DFT results

Task: estimate the r2SCAN result for triclinic Cu2CdSiS2Se2 (P1).
Answer: average volume per atom 21 Å^3/atom

Task: estimate the LDA result for rhombohedral Cr4Mo (R-3m).
Answer: calculated VBM–CBM gap 0.0 eV

Task: estimate the r2SCAN result for tetragonal Mg3Ni (P4_2/mnm).
Answer: reflectance trough wavelength 630 nm and dip reflectivity R_dip 57 %

Q: What does HSE06 give for HgSiCl6 (R-3)?
A: The calculated VBM–CBM gap is 2.7 eV.

Task: estimate the PBEsol result for monoclinic CsRbK2Br4 (P2/m).
Answer: bulk modulus B 14 GPa

Task: estimate the LDA (VWN) result for TaMo2C2 (R-3m).
Answer: calculated VBM–CBM gap 0.0 eV

Task: estimate the the study of adsorption in HSE06 (starting from r2SCAN+rVV10's structures) result for the (110) surface of Al5Sb3Te3 (Pmm2).
Answer: HSE06 adsorption energy of O -2.31 eV, HSE06 adsorption energy of S -2.13 eV and difference in adsorption energies (O minus S) at the HSE06 level -0.18 eV

Q: What does r2SCAN+U give for monoclinic Sr2La2MgMnO8 (C2/m)?
A: The energy above the convex hull is 24 meV atom⁻¹ and the theoretical density is 5.91 g/cc.

Task: estimate the r2SCAN+rVV10 result for CsRbGa2I8 (R-3).
Answer: Cs 5p electron count per atom (filled states) 6.0, occupied Cs 5p band centre relative to the VBM -7.17 eV, Rb 4p electron count per atom (filled states) 6.0, occupied Rb 4p band centre relative to the VBM -9.92 eV, Ga 4s electron count per atom (filled states) 1.1 and occupied Ga 4s band centre relative to the VBM -6.60 eV

Task: estimate the r2SCAN+U result for pyrophanite (MnTiO3).
Answer: magnetic moment 0.0 μB per atom

Task: estimate the PBEsol result for hexagonal Mo4AlGeC2 (P-6m2).
Answer: elastic stiffness constant C33 359.0 GPa, elastic stiffness constant C44 126.2 GPa, isotropic Poisson ratio (VRH) 0.284, longitudinal sound velocity vl (polycrystalline) 6.639 km/s, transverse elastic wave velocity in the polycrystal 3.647 km/s and Debye temperature from elastic constants 514.0 K

Task: estimate the HSE06+D3 result for trigonal InGa2TeSe2 (P3m1) (at 0.5 GPa).
Answer: calculated direct band gap 0.932 eV

Task: estimate the HISS result for Fr3CsPt2H4 (Amm2) (remark: without LO-TO splitting).
Answer: top zone-centre optical mode 1985 cm-1

Task: estimate the the RPA on formation and cohesion (on r2SCAN's orbitals) result for tetragonal PIO4 (I-4).
Answer: RPA formation energy -1.32 eV per atom and atomisation energy per atom within the random phase approximation (RPA) 3.71 eV per atom

Q: What does revPBE give for zircon-type LuPO4?
A: The elastic stiffness constant C33 is 347 GPa, the elastic stiffness constant C44 is 71.8 GPa and the elastic stiffness constant C66 is 22.7 GPa.
Measurements on it find a C33 of 382 GPa (Brillouin scattering), a C44 of 84.6 GPa (Brillouin scattering) and a C66 of 21.7 GPa (Brillouin scattering).

Q: What does r2SCAN give for tetragonal ScSn (I4_1/amd) (no spin)?
A: The average volume per atom is 23 Å^3/atom.

Task: estimate the HSE06 result for cubic ScPtCuIn (F-43m).
Answer: formation energy -0.8 eV per atom

Task: estimate the r2SCAN result for TaSbO5 (C2/c).
Answer: stiffness coefficient c44 86.3 GPa, stiffness coefficient c55 179 GPa, stiffness coefficient c66 73.6 GPa, stiffness coefficient c15 177 GPa, stiffness coefficient c25 -54.5 GPa and stiffness coefficient c35 -13.7 GPa

Task: estimate the r2SCAN+rVV10 result for C6H8MnO4 (C2/c).
Answer: largest sphere-integrated spin magnetisation 4.11 μ_B

Task: estimate the r2SCAN result for tetragonal Ba2Au4Zn3Al (P-4m2).
Answer: bandwidth of hyperbolic dispersion 0.00 eV and mean imaginary part of the interband dielectric function from 800 to 2500 nm 42

Task: estimate the r2SCAN+rVV10 result for triclinic SbPS4 (P-1).
Answer: conduction-band effective mass 2.10 mₑ

Task: estimate the r2SCAN result for tetragonal CaIrPtGe2 (P4/nmm).
Answer: real part of the relative permittivity at 633 nm -4.8 and optical dielectric constant (imaginary part, 633 nm) 17

Q: What does the study of a defect (r2SCAN+rVV10, against HSE06's band edges) give for an interstitial S atom in monoclinic Cs2In2Sb3 (P2_1/c)?
A: The defect formation enthalpy at mid-gap EF under the growth conditions most favourable to the defect is 0.58 eV and the midgap interstitial formation energy E_form relative to the elemental phase is -0.95 eV.

Q: What does PBEsol give for Hf3N4 (Fd-3m) (remark: without LO-TO splitting)?
A: The top zone-centre optical mode is 805 cm-1.

Q: What does HSE06 give for rhombohedral ZnAlSbSe (R3m)?
A: The average volume per atom is 26 Å^3/atom.

Q: What does r2SCAN give for cubic Nb4Co2C (Fd-3m)?
A: The bulk modulus B is 216 GPa.

Q: What does r2SCAN + SOC give for tetragonal Fr2SeI4 (I4/mmm)?
A: The spin-splitting energy ΔE (VB) is 0.00 meV, the valence-band linear Rashba/Dresselhaus spin-splitting coefficient is 0.00 eV Å, the SOC-induced conduction-band spin splitting is 0.00 meV and the conduction-band spin-splitting constant α is 0.00 eV Å.

Q: What does r2SCAN give for hexagonal CaIr6Ge3Si (P-6m2)?
A: The modulus of elasticity in shear is 103 GPa, the modulus of elasticity in tension is 268 GPa, the Poisson's ratio ν is 0.30, the theoretical density is 14.1 g/cc, the bulk modulus is 228 GPa and the elastic anisotropy index Aᵁ is 0.03.

Q: What does r2SCAN give for cubic NiCo5S8(110) (F-43m) (top layer a half-occupied layer of S, then a half-occupied layer of Co, a half-occupied layer of S and NiCo3S4)?
A: The local magnetic moment of the topmost Ni atoms is 0.40 μ_B and the local magnetic moment of the topmost Co atoms is 0.17 μ_B.

Task: estimate the r2SCAN result for jarlite-type Na2Sr7Al6F34.
Answer: stiffness coefficient c46 -1.1 GPa

Task: estimate the r2SCAN+U result for cubic La2Fe2O7 (Fd-3m).
Answer: Fe magnetic moment 3.66 μ_B

Task: estimate the r2SCAN result for neutral Pd on the Si site (site 1 of 3) in tetragonal Sr2Pt3PdSi4 (P-4m2) (30-atom cell).
Answer: mean outward relaxation of the nearest neighbours around the defect 0.173 Å and maximum atomic displacement in the host lattice 0.175 Å